Simulation summary

We ran r²SCAN on Fe2NiAl4 in I4/mmm and found that its AFM–PM transition temperature TN is 1200 K, its T_ord (mean field) is 1360 K, its width of the magnon spectrum is 489 meV and its lowest spin-wave speed c_min is 110 km/s.
We ran r²SCAN on zinc monoarsenide (ZnAs) in P-1 (at a temperature of 300 K) (remark: metallic, and in good metals electrons carry most of the heat; the lattice part leaves out scattering by electrons, so may be too high) and found that its κph ∥ a is 5.7 W m-1 K-1, its b-axis lattice thermal conductivity is 4.9 W m-1 K-1 and its c-axis phonon thermal conductivity kph is 2.5 W m-1 K-1. When ZnAs (Pbca) is measured, the thermal conductivity is 2 W/(m K) (295 K, total conductivity measured at 2-400 K).